Simulation summary

tetragonal scandium iron boride (ScFe$_2$B$_2$) in #139 by r2SCAN → field gradient Vzz (B) -0.35 ×10²¹ V/m², field gradient's asymmetry (B) 0.00, quadrupole coupling size (B) 0.346 MHz, highest NQR line (B) 0.173 MHz
orthorhombic CsRbGa$_2$As$_2$O$_7$ in #44 by r2SCAN + SOC → r2SCAN gap with the coupling 3.99 eV
monoclinic ordered Sn$_{0.25}$Si$_{0.75}$ in #8, (001) biaxial strain, ε$_∥$ = +3%, ε$_⊥$ = 0 by SevenNet-0 (machine-learned potential) → lowest optical phonon at the zone centre (negative if imaginary) 65.58 cm⁻¹
rhombohedral bismuth selenide (Bi$_{10}$Se$_3$) in #166 by r2SCAN+rVV10 (remark: without scattering by electrons; metallic, and in good metals electrons carry most of the heat; the lattice part leaves out scattering by electrons, so may be too high) → mean lattice thermal conductivity with one isotope of each element at 300 K by the Boltzmann equation in r2SCAN 1.33 W/(m K)
ErNi4Au in F-43m by r2SCAN (remark: 4f moments left out) → log moment slope with log volume 2.22, hydrostatic bulk modulus 165 GPa
orthorhombic Mg-Pt-Sn compound Mg$_8$PtSn$_2$ in #71 by r2SCAN → elastic constant (C11) 102 GPa, elastic constant (C12) 41.4 GPa, elastic constant (C13) 22.6 GPa, elastic constant (C22) 69.0 GPa, elastic constant (C23) 38.2 GPa, elastic constant (C33) 77.7 GPa
tetragonal Nb-Rh-Pd compound Nb$_2$RhPd in #123 by r2SCAN → unscreened plasma energy of free electrons 6.79 eV, least unscreened plasma energy over polarisations 6.68 eV, lowest plasmon 9.52 eV, plasmonic quality −ε1/ε2 at 633 nm 0.45, sunlight absorbed by an opaque piece 32 %, daylight through a 10 nm film 17 %
Pb2ZrTiO6 in Cm by r2SCAN → elastic constant (C46) 9.5 GPa
InAl3As4 in P-43m by PBEsol → calculated smallest direct gap 1.303 eV
orthorhombic Nb-V-Fe compound NbVFe in #74, -1.2% equibiaxial strain in (010) by PET-OMat-S (machine-learned potential) → volume 13.9 Å³ per atom
orthorhombic calcium gallium arsenide (Ca$_3$Ga$_2$As$_4$) in #58 by HSE06 + SOC → undoped conductivity over relaxation time (a, 600 K) 0.0013 ×10¹⁸ per Ω m s, undoped conductivity over relaxation time (a, 900 K) 0.028 ×10¹⁸ per Ω m s, undoped conductivity over relaxation time (b, 600 K) 0.00062 ×10¹⁸ per Ω m s, undoped conductivity over relaxation time (b, 900 K) 0.015 ×10¹⁸ per Ω m s, undoped conductivity over relaxation time (c, 600 K) 0.0017 ×10¹⁸ per Ω m s, undoped conductivity over relaxation time (c, 900 K) 0.055 ×10¹⁸ per Ω m s
cotunnite-type BaF$_2$, Sr$_{Ba}$, in the growth environment that most promotes this defect by r2SCAN with HSE06 band edges (remark: further charges may be stable) → formation energy with Fermi level at valence band top (charge +1) -1.60 eV, formation energy with Fermi level at valence band top (charge 0) 0.18 eV
monolayer MoSi2N4 on VN(100) by r2SCAN+rVV10 with HSE06 band edges (remark: this method failed a lab check: a barrier's change between two contacts, against spectra) → electron barrier 0.127 eV, hole barrier 2.25 eV
Y3ScO6 in R-3, interstitial H, in the growth that favours it most by r2SCAN with HSE06 band edges (remark: further charges may be stable) → formation energy with Fermi level in mid gap 1.24 eV
Ti6GaAl in P-6m2 by r2SCAN → reflectance (450 nm) 56 %, reflectance (550 nm) 57 %, reflectance (633 nm) 54 %, reflectance (650 nm) 53 %
tetragonal copper gallium aluminum selenide (Cu$_2$GaAlSe$_4$) in #82 by r2SCAN → electronic permittivity 8.12, ionic permittivity 2.13, refractive index 2.85, birefringence 0.001, reflectance below the gap 0.231, electronic polarisability 29.2 Å³ per formula unit [observed: CuAl0.5Ga0.5Se2 (alloy, I-42d): electronic permittivity = 6.48 (single crystal, in the basal plane, from reflectivity at 3000-4000 cm-1, infrared reflectivity)]
HfZrO4 in Pc, Sc on Hf's site next to interstitial H, an ordered alloy by HSE06 → binding energy (positive if they attract) (Fermi level at mid-gap) 0.40 eV, binding energy (positive if they attract) (Fermi level at the conduction band's bottom) -0.01 eV, binding energy (positive if they attract) (between neutral defects) 4.95 eV
tetragonal La$_2$CoO$_4$ in #139 by r2SCAN+U → volume 13.7 Å³ per atom [observed: La2CoO4 (Cmce): volume = 13.50 Å³/atom (diffraction)]
Sr3LaMg8 in R3m by r2SCAN → shear modulus 19.2 GPa, Young's modulus 47.3 GPa, Poisson ratio 0.23, density 2.70 g/cm³, hydrostatic bulk modulus 29.7 GPa, universal anisotropy index 0.26
orthorhombic Cu$_2$ZnSiTe$_2$S$_2$ in #42 by r2SCAN → mean on site force constant (Cu) 65 N/m, mean on site force constant (Zn) 77 N/m, mean on site force constant (Si) 210 N/m, mean on site force constant (Te) 150 N/m, mean on site force constant (S) 138 N/m
Ba3SrZn2S6 in Cm by HSE06 → calculated smallest direct gap 3.032 eV
wurtzite HgS by PET-OMat-S (machine-learned potential) → bulk modulus 50 GPa [observed: HgS (phase not stated): bulk modulus = 68.6 GPa]
rhombohedral zinc aluminum sulfide (Zn$_3$Al$_2$S$_6$) in #146, CB electrons by HSE06 + SOC → highest power factor over relaxation time (with a coefficient of at least 100 microvolt per K, 300 K) 2.0 ×10¹⁰ W/(m K² s), highest power factor over relaxation time (with a coefficient of at least 100 microvolt per K, 600 K) 6.1 ×10¹⁰ W/(m K² s)
Mg3AgAu5 in P63/mcm by r2SCAN → mean interband ε2 from 800 to 2500 nm 47
monoclinic barium molybdenum oxide (BaMoO$_4$) in #14, temperature: 400 by r2SCAN+U → lattice thermal conductivity in its best direction at 400 K by the Boltzmann equation in r2SCAN+U 0.82 W/(m K), mean lattice thermal conductivity with one isotope of each element at 400 K by the Boltzmann equation in r2SCAN+U 0.72 W/(m K), share of the heat-carrying phonons' scattering that is by four-phonon collisions at 400 K by the Boltzmann equation in r2SCAN+U 25.6 %, free path beyond which half of the heat is carried at 400 K by the Boltzmann equation in r2SCAN+U 1.4 nm, lattice thermal conductivity along a at 400 K by the Boltzmann equation in r2SCAN+U 0.56 W/(m K), lattice thermal conductivity along b at 400 K by the Boltzmann equation in r2SCAN+U 0.82 W/(m K)
rhombohedral iridium sulfide (IrS$_2$) in #166 by MN12-L (remark: doubtful: the average over energy may be far from the value at the Fermi level itself, and can even change the other way) → density of states within about 0.2 eV of the Fermi level 0.847 states/eV per atom
orthorhombic NiAl$_3$SiN$_5$ in #55, NM calculation by r2SCAN → density 3.79 g/cm³, cohesive energy 5.45 eV/atom
trigonal barium magnesium arsenide (BaMg$_5$As$_4$) in #164, K$_{Ba}$ by DD-RSH-CAM → transition level above valence band (0/-1) 0.01 eV, transition level below conduction band (0/-1) 1.47 eV
tetragonal Mg-Pt-Al compound Mg$_3$Pt$_4$Al in #123 by r2SCAN (remark: metallic, and in good metals electrons carry most of the heat) → bulk over shear modulus 2.31, longitudinal sound speed 4.41 km/s, transverse sound speed 2.31 km/s, mean sound speed 2.58 km/s, Debye temperature 310 K, minimum lattice thermal conductivity 0.82 W/(m K)
rhombohedral Sc-Pd-Pt-Au compound Sc$_4$Pd$_2$PtAu in #166 by r2SCAN → volume 18.2 Å³ per atom
rhombohedral NiTi$_2$(PO$_4$)$_3$ in #167 by r2SCAN+U → volume 12.1 Å³ per atom
GeV3O9 in Cc by r2SCAN+U → net moment 0.08 μB per atom